DFT results

Compound, Symmetry, Theory, Result, experiment
LiGe2N3, Cmc2_1, HSE06, calculated VBM–CBM gap 4.38 eV, "band gap = 3.9 eV (powder, diffuse reflectance)"
CeAsSb, P4/nmm, HSE06, mean atomic volume 24.7 Å3/atom, -